Computed values

At the r²SCAN+rVV10 with HSE06 band edges level, BaMg₂Bi₂(101̄1)/RuGa₂(111) shows a band offset CBM(BaMg₂Bi₂) − CBM(RuGa₂) of -0.35 eV. According to r²SCAN+U, SrNp(PO4)2 [Cmce] has a formation energy relative to the convex hull of 0.0 meV/atom and a calculated density of 5.44 g/cc. At the r2SCAN level, Gd2S3-type Sc₂O₃ (ISPIN = 1) shows a shear modulus of 76 GPa and an E of 200 GPa. In the lab, Sc2O3 (Ia-3) shows a shear modulus of 90.52 GPa (sonic resonance). In the lab, Sc2O3 (cubic, Ia-3) shows a Young's modulus of 220 GPa (293 K). At the HSE06 level, the (011) surface of CuV2O6 [P-1] (ending in O over V, from the bulk band edges) shows a surface ionization potential of 9.73 eV. According to HSE06, the copper–vacancy pair moving on the cadmium sublattice in CdTe [F4̄3m, no. 216] (zinc-blende, -2 charge state, unpaired electrons: 1) has a migration barrier in all three dimensions of 1.16 eV and a highest solute-jump saddle-point energy E_sp of 0.88 eV. At the r2SCAN level, YRh [Cmcm, no. 63] shows an Y 4d projected DOS at the Fermi level (states/eV per Y atom) of 0.15 and a Rh 4d projected DOS at the Fermi level (states/eV per Rh atom) of 0.12. At the the study of adsorption in HSE06+D4 (starting from r²SCAN+rVV10's structures) level, the Ag₂ScInS₄(110) surface [P2/m, no. 10] (slab: large) shows a HSE06-D4 adsorption energy of CO of -0.62 eV. According to r²SCAN+rVV10 with HSE06 band edges, Nb₂O₅(100)/Ta₂O₅(100) has a band offset VBM(Nb₂O₅) − VBM(Ta₂O₅) of -0.14 eV and a band offset CBM(Nb₂O₅) − CBM(Ta₂O₅) of -0.72 eV. According to r2SCAN, Fe₃RhIr₁₂ [P4/mmm, no. 123] has a mean atomic volume of 13.9 Å³/atom. At the HSE06 level, CsNdTe₂ [R3̄m, no. 166] shows an electronic contribution to the dielectric constant of 5.75, an optical refractive index of 2.40, a linear birefringence of 0.286, a sub-gap reflectivity R of 0.169 and an α_el of 24.1 Å³ per formula unit. At the r²SCAN+rVV10 level, Tm(OH)₂Cl [P2₁/m, no. 11] shows a root-mean-square displacement of thulium atoms along a at 298 K of 0.072 angstrom, a b-axis RMS displacement of Tm at 298 K of 0.064 angstrom, a √⟨u_c²⟩ of Tm at 298 K of 0.087 angstrom, a root-mean-square displacement of oxygen atoms along a at 298 K of 0.082 angstrom, a b-axis RMS displacement of O at 298 K of 0.087 angstrom and a √⟨u_c²⟩ of O at 298 K of 0.088 angstrom. According to LDA, Sb₃O₄Br [P4/mmm, no. 123] has an average electron effective mass of 0.25 mₑ.